1. SnO:K ([K] = 10^18.75 cm⁻³, growth temperature 300 °C, anion share 1): VASP (PBEsol) (remark: in holes, at the solubility limit) log10 of the doping limit per cm³ 19.35
2. RhScH [P4/mmm, #123]: DFT (r2SCAN) resistivity at 300 K of a square wire 8 nm wide in r2SCAN 5.0 μΩ cm
3. PdTe₂ [P-3m1, #164], -4.5% uniaxial strain along [11-20]: DFT (PBEsol) lattice constant a 4.048 Å, lattice constant c 5.169 Å, density 8.463 g/cm³, mean distance to the nearest neighbour 2.687 Å, shortest distance from Te to its first shell of neighbours 2.687 Å, longest distance from Te to its first shell of neighbours 2.692 Å [measured: unstrained PdTe2 (Cd(OH)2 (C6) type, P-3m1): density = 8.3 g/cm³ (single crystal, X-ray density); unstrained PdTe2 (P-3m1): a = 4.037, c = 5.13 Å (X-ray diffraction)]
4. ZrHfAl₄C₅ [R3m, #160]: rSCAN density of states within about 0.4 eV of the Fermi level 0.140 states/eV per atom
5. SrRh2B2 [I4/mmm]: PBEsol, harmonic lowest optical phonon at Γ (negative if imaginary) by PBEsol 100 cm⁻¹, highest phonon at Γ without the LO shift by PBEsol 548 cm⁻¹, lowest phonon among the waves that double the cell (negative if imaginary) by PBEsol 58 cm⁻¹, most imaginary phonon (negative, or 0 if there is none) by PBEsol 0 cm⁻¹, top of the phonon spectrum by PBEsol 643 cm⁻¹, mean phonon frequency by PBEsol 300 cm⁻¹
6. Zn₃NiMg₂ [P6₃/mmc, #194]: DFT (r2SCAN) density 5.59 g/cm³, cohesive energy 2.31 eV/atom, states at Fermi level 0.29 per eV per atom
7. TlTaCs₂Po₄ [I-42m, #121]: r2SCAN+rVV10 density 6.98 g/cm³, energy above competing phases 13 meV/atom, cohesive energy 3.32 eV/atom
8. TaSn₂AlO₆ [R3, #146]: a calculation of effective masses (r2SCAN on HSE06's structure, without spin-orbit coupling) mean hole mass in r2SCAN 0.63 mₑ, density-of-states mass of the electrons 3.47 mₑ, electron mass in the lightest direction 0.99 mₑ, electron mass in the heaviest direction 1.02 mₑ, electrons' distance to the next band at their edge 0.43 eV, density-of-states mass of the holes 0.64 mₑ
9. Cu₂BaF₆ [I422, #97]: hybrid DFT (HSE06) calculated least direct gap 4.58 eV, density 4.66 g/cm³
10. BP [P6₃/mmc, #194], sheet, 1 layer: rev-vdW-DF2 cleavage energy 0.36 J/m²
11. HfP₂S₂ [P-3m1, #164]: hybrid DFT (HSE06) calculated band gap 0.22 eV
12. Cu3AgI4 [P-43m]: PET-OMAD-S (machine-learned potential) shear modulus (Hill average) 11.11 GPa, Young's modulus (Hill average) 30.72 GPa, highest zone-centre vibration of the computed cell 152.7 cm⁻¹, energy of mixing from CuI and AgI in the F-43m structure 8.824 meV/atom, Poisson's ratio (Hill average) 0.382, longitudinal speed of sound in a polycrystal 3.132 km/s